CaGa2Se4 (space group Fddd), Se on Ga's site, site 32h at 0.08 0.3 0.25
functional: HSE06
transition level above valence band (+3/+1): 0.34 eV
transition level below conduction band (+3/+1): 2.70 eV
transition level above valence band (-1/-3): 2.43 eV
transition level below conduction band (-1/-3): 0.61 eV

BaO8SrW2 (space group I-4m2, no. 119)
functional: r²SCAN
energy above hull: 58 meV/atom
cohesive energy: 6.37 eV/atom
density: 5.50 g/cm³
formation energy with spin-orbit coupling: -2.816 eV/atom

LaTi2Ir2 (space group I4/mmm)
functional: r²SCAN
shear modulus: 32 GPa
Young's modulus: 89 GPa

MoSi2 (110)/WS2 monolayer junction
functional: r2SCAN+rVV10
unrelaxed work of separation: 0.593 J/m²
spacing: 2.85 Å
work function of the contact: 4.192 eV
change of vacuum level on adding the sheet: 0.087 eV

Ba6CuN2 (space group C2/m, no. 12)
functional: r2SCAN+rVV10
field gradient Vzz (Cu): -3.02 ×10²¹ V/m²
field gradient's asymmetry (Cu): 0.58
quadrupole coupling size (Cu): 16.0 MHz
highest NQR line (Cu): 8.46 MHz
field gradient Vzz (N): 1.11 ×10²¹ V/m²
field gradient's asymmetry (N): 0.69

Hf0.75V0.25N (space group Fm-3m), random alloy
functional: r²SCAN
mean sizes of spin moments in atomic spheres (V): 1.78 μB

CuLiO (space group I4/mmm, no. 139), temperature: 300, carriers: holes, doping: 19
functional: AMSET, without screening, in r2SCAN with spin-orbit coupling
mobility of holes at 300 K by AMSET: 13 cm²/(V s)
Seebeck coefficient with 10¹⁹ holes per cm³ at 300 K by AMSET: 416 μV/K
peak power factor with holes at 300 K by AMSET: 2.9 μW/(cm K²)

ullmannite-type IrSbSe, point defect Vac_Se, in the growth that favours it most
functional: r2SCAN with HSE06 band edges
remark: further charges may be stable
formation energy with Fermi level at valence band top (charge +2): 1.73 eV
formation energy with Fermi level at valence band top (charge +1): 2.22 eV
formation energy with Fermi level at valence band top (charge 0): 2.81 eV
formation energy with Fermi level at valence band top (charge -1): 4.38 eV

V4O5(PO4)2 (space group P1)
functional: HSE06
calculated band gap: 2.6 eV

strontium scandate (space group Cmcm, no. 63)
functional: r²SCAN
highest phonon frequency: 703 cm-1
highest longitudinal phonon frequency at gamma: 703 cm-1
mean phonon frequency: 331 cm-1
Debye temperature of the mean phonon frequency: 636 K
widest phonon gap: 0 cm-1
zero point energy: 61.6 meV/atom

Al2O6W (space group Pbcn, no. 60)
functional: r²SCAN
shear modulus: 131 GPa
Young's modulus: 333 GPa

AgAlO2 (space group P63/mmc), Mg on Al's site, in equilibrium with the phases into which the crystal would decompose
functional: r2SCAN with HSE06 band edges
remark: further charges may be stable
formation energy with Fermi level at valence band top (charge -1): 2.08 eV

Cu3La2Pd2 (space group C2/m, no. 12)
functional: r²SCAN
states at the Fermi level per eV per atom of its element (La 5d): 0.72
states at the Fermi level per eV per atom of its element (La 4f): 0.069
states at the Fermi level per eV per atom of its element (Pd 4d): 0.12
states at the Fermi level per eV per atom of its element (Cu 3d): 0.081

MgGa8 (space group I4/mmm)
functional: r²SCAN
mean Bader charge (Mg): 1.55 e
mean Bader charge (Ga): -0.19 e

Hf2SSe5Zr (space group Cm, no. 8), +2% biaxial strain in the (001) plane, other dimensions held
functional: rVV10
lowest optical phonon at the zone centre (negative if imaginary): 49.19 cm⁻¹

Ge4IrPd (space group P4/mmm, no. 123)
functional: PBEsol
density of states within about 0.2 eV of the Fermi level: 0.303 states/eV per atom

GaIn3 (space group Pm-3m, no. 221)
functional: rSCAN
remark: doubtful
mean Fermi velocity: 11.51 10⁵ m/s

CuZn (space group C2/m)
functional: r²SCAN
field gradient Vzz (Cu): 1.74 ×10²¹ V/m²
field gradient's asymmetry (Cu): 0.20
quadrupole coupling size (Cu): 9.25 MHz
highest NQR line (Cu): 4.65 MHz
field gradient Vzz (Zn): -1.23 ×10²¹ V/m²
field gradient's asymmetry (Zn): 0.56

Ag2InSbSe4 (space group I-4m2, no. 119), +0.5% biaxial strain in the (001) plane
functional: r²SCAN
calculated band gap: 0.0 eV

Zr6AgC4 (space group Cmcm)
functional: r²SCAN
volume: 15 Å³ per atom

CaHMgP (space group R-3m, no. 166), +2% biaxial strain in the (11-20) plane, other dimensions held
functional: MACE-MPA-0 (machine-learned potential)
lowest optical phonon at the zone centre (negative if imaginary): 102.2 cm⁻¹

BiGa2S4 (space group P4/nnc, no. 126)
functional: r²SCAN
bulk modulus: 25 GPa

zinc aluminum selenide (space group P-42m, no. 111)
functional: r²SCAN
calculated least direct gap: 2.67 eV
experiment: ZnAl2Se4 (I-4): band gap = 3.52 eV (13 K, optical energy gap)

AgCo4Se8 (space group F-43m, no. 216)
functional: r²SCAN
mean Bader charge (Ag): 0.31 e
mean Bader charge (Co): 0.55 e
mean Bader charge (Se): -0.31 e